In experiments on unstrained SrNb2O6 (P21/c), the band gap is 4.18 eV (powder, UV-vis diffuse reflectance absorption edge). DD-r2SCANH predicts that strontium metaniobate (P3̄1m) (-2.4% biaxial strain in (0001), no Poisson relaxation) has a theoretical electronic band gap of 6.34 eV.
r2SCAN+rVV10 with HSE06 band edges predicts that hydrogen in an interstitial position in mercury telluride (P3₂21) (growth conditions giving the lowest defect formation energy) has an E_form at the VBM (q = +1) of 0.99 eV and an E_form at the VBM (q = -1) of 2.61 eV.
DFT (r2SCAN) gives Mg₂La₃Ga (Cmmm) a formation energy from the elements of -0.30 eV atom⁻¹.
Experimentally, GdScO3 (Pnma) has a volume of 12.47 Å³/atom (diffraction). r2SCANh gives GdScO3 (Pnma) an atomic volume of 12.5 Å^3/atom.
DFT (r2SCAN) predicts that SrTaO2N (Ima2) (remark: has imaginary modes) has a frequency of the most unstable phonon mode of -125 cm-1, a maximum phonon wavenumber of 1015 cm-1 and a highest long-wavelength LO phonon frequency ωLO of 1015 cm-1.
r2SCAN+rVV10 with HSE06 band edges predicts that a bismuth interstitial in orthorhombic BiSbSe₃ (Pnma) (remark: further charges may be stable) has a ZPL position for electron capture by a center of charge +2 of 0.72 eV, a PL peak position for radiative electron capture by the +2 charge state of 0.40 eV and a PL FWHM (300 K, electron capture, initial charge +2) of 0.31 eV.
DFT (r2SCAN) gives KNaZnO₂ (C2/c) an electron m* at 2° relative to [101̄] of 0.35 m_0, an electron effective mass along the b axis of 0.38 m_0 and an electron m* at 15° relative to [101] of 0.41 m_0.
In experiments on Ca (Fm-3m), the work function is 2.87 eV (photoelectric). DFT (r2SCAN) predicts that the bcc calcium(110) surface (outermost layer Ca, subsurface Ca) has an electron work function of 2.89 eV.